First-principles data

We ran G₀W₀@r²SCAN on Ba2AlTaO6 (space group Fm-3m) and found that its least direct gap by G0W0 from r2SCAN is 5.71 eV and its excess of the least direct gap over the band gap by G0W0 from r2SCAN is 0.00 eV.

When AsCl3P2Si3 (space group P31m, no. 157) (start: r²SCAN) is calculated with G₀W₀@r²SCAN, the least direct gap by G0W0 from r2SCAN is 4.24 eV and the excess of the least direct gap over the band gap by G0W0 from r2SCAN is 0.58 eV.

When HfO4Pt (space group Cmmm, no. 65) is calculated with G₀W₀@r²SCAN, the least direct gap by G0W0 from r2SCAN is 2.34 eV and the excess of the least direct gap over the band gap by G0W0 from r2SCAN is 0.00 eV.

We ran G₀W₀@r²SCAN on La2S5Sn (space group Pbam, no. 55) and found that its least direct gap by G0W0 from r2SCAN is 0.86 eV and its excess of the least direct gap over the band gap by G0W0 from r2SCAN is 0.15 eV.

When AlBBaO4 (space group P63, no. 173) (start: r²SCAN) is calculated with G₀W₀@r²SCAN, the least direct gap by G0W0 from r2SCAN is 7.35 eV and the excess of the least direct gap over the band gap by G0W0 from r2SCAN is 0.12 eV.

We ran G₀W₀@r²SCAN on Li7TaO6 (space group R3) and found that its least direct gap by G0W0 from r2SCAN is 7.48 eV and its excess of the least direct gap over the band gap by G0W0 from r2SCAN is 0.22 eV.

We ran G₀W₀@r²SCAN on calcium thiocyanate (space group P-421m, no. 113) (start: r²SCAN) and found that its least direct gap by G0W0 from r2SCAN is 5.87 eV and its excess of the least direct gap over the band gap by G0W0 from r2SCAN is 0.05 eV.

When ordered Sr0.5Ca2.5P2 (space group P-3m1, no. 164) (start: r²SCAN) is calculated with G₀W₀@r²SCAN, the least direct gap by G0W0 from r2SCAN is 3.11 eV and the excess of the least direct gap over the band gap by G0W0 from r2SCAN is 0.32 eV.

When lithium dihydrogen phosphate (space group C2, no. 5) is calculated with G₀W₀@r²SCAN, the least direct gap by G0W0 from r2SCAN is 9.81 eV and the excess of the least direct gap over the band gap by G0W0 from r2SCAN is 0.56 eV.

We ran G₀W₀@r²SCAN on AsLiO7P2 (space group P21, no. 4) (start: r²SCAN) and found that its least direct gap by G0W0 from r2SCAN is 8.01 eV and its excess of the least direct gap over the band gap by G0W0 from r2SCAN is 0.11 eV.

When LuO3Pr (space group Pnma, no. 62) is calculated with G₀W₀@r²SCAN (remark: 4f levels left out), the least direct gap by G0W0 from r2SCAN is 6.80 eV and the excess of the least direct gap over the band gap by G0W0 from r2SCAN is 0.06 eV.

We ran G₀W₀@r²SCAN on HgPtS2 (space group C2/m, no. 12) (start: r²SCAN) and found that its least direct gap by G0W0 from r2SCAN is 1.82 eV and its excess of the least direct gap over the band gap by G0W0 from r2SCAN is 0.19 eV.

In the lab, SiO2 (P42/mnm) shows an optical gap of 8.75 eV (single crystal, 290 K, optical absorption threshold). We ran G₀W₀@r²SCAN on silica (space group I-43m, no. 217) and found that its least direct gap by G0W0 from r2SCAN is 10.02 eV and its excess of the least direct gap over the band gap by G0W0 from r2SCAN is 0.18 eV.

When BO3Rh (space group R-3c, no. 167) (start: r²SCAN) is calculated with G₀W₀@r²SCAN, the least direct gap by G0W0 from r2SCAN is 2.82 eV and the excess of the least direct gap over the band gap by G0W0 from r2SCAN is 0.04 eV.

When Na5O6Re (space group C2/m, no. 12) is calculated with G₀W₀@r²SCAN, the least direct gap by G0W0 from r2SCAN is 4.56 eV and the excess of the least direct gap over the band gap by G0W0 from r2SCAN is 0.00 eV.

In the lab, SrTe (Fm-3m) shows a smallest direct gap of 3.6 eV (optical spectroscopy). When rock-salt strontium telluride (space group Fm-3m, no. 225) (start: r²SCAN) is calculated with G₀W₀@r²SCAN, the least direct gap by G0W0 from r2SCAN is 4.16 eV and the excess of the least direct gap over the band gap by G0W0 from r2SCAN is 0.80 eV.